Calculated properties

| crystal | space group | case | method | remark | result | experimental value |
|---|---|---|---|---|---|---|
| PaNa₃Ge₂Te₆ | C2/m | - | r2SCAN+rVV10 | - | energy above hull 17 meV/atom; cohesive energy 3.54 eV/atom; density 5.59 g/cm³; formation energy with spin-orbit coupling -0.757 eV/atom | - |
| CdSiSb2 | I-42d | (110) surface, 4.5 Å film | WC | doubtful: it includes the strain energy of another functional's geometry | surface energy 0.48 J/m2 | - |
| half-Heusler SnPdHf | - | -1.2% biaxial strain in the (111) plane | HSE06 hybrid DFT | - | theoretical smallest direct gap 1.686 eV | - |
| TlAg2RhF6 | R-3 | - | r2SCAN meta-GGA | - | hole mass (in the ab plane) 2.8 m_e; hole mass (along c) 3.7 m_e | - |
| Sr2Zn2GeSn | P-6m2 | - | HSE06 hybrid DFT | - | volume 26.7 Å³/atom | - |
| GaPdNiSc | F-43m | - | r2SCAN meta-GGA | - | unscreened plasma energy of free electrons 5.61 eV; lowest plasmon 14.05 eV; plasmonic quality −ε1/ε2 at 633 nm 0.29; sunlight absorbed by an opaque piece 41 %; daylight through a 10 nm film 39 %; mean interband ε2 from 800 to 2500 nm 23 | - |
| CrLaSe₃(001) surface | Pnma | outermost layer Se, subsurface La, from the bulk band edges | r2SCAN meta-GGA | - | surface ionization energy 4.49 eV | - |
| molysite (ferric chloride) | - | at 300 K | r2SCAN+U+rVV10 | - | median speed (heat carriers along the best direction) 2.0 km/s; median lifetime (heat carriers along the best direction) 7.5 ps | - |
| Zr4Mo4Al3Ga | Amm2 | +1.2% biaxial strain in the (001) plane | r2SCAN meta-GGA | - | lowest optical phonon at the zone centre (negative if imaginary) 37.13 cm⁻¹ | - |
| holmium oxychloride | R-3m | - | HSE06 hybrid DFT | 4f levels left out | theoretical least direct gap 6.39 eV | - |
| orthorhombic tin tungstate | - | - | r2SCANh | - | volume 13.7 Å³/atom | volume = 13.65 Å³/atom (diffraction) |
| Pt₂Nb₃ | I4/mmm | - | DFT (PBEsol) | - | energy of formation -0.43 eV/atom | - |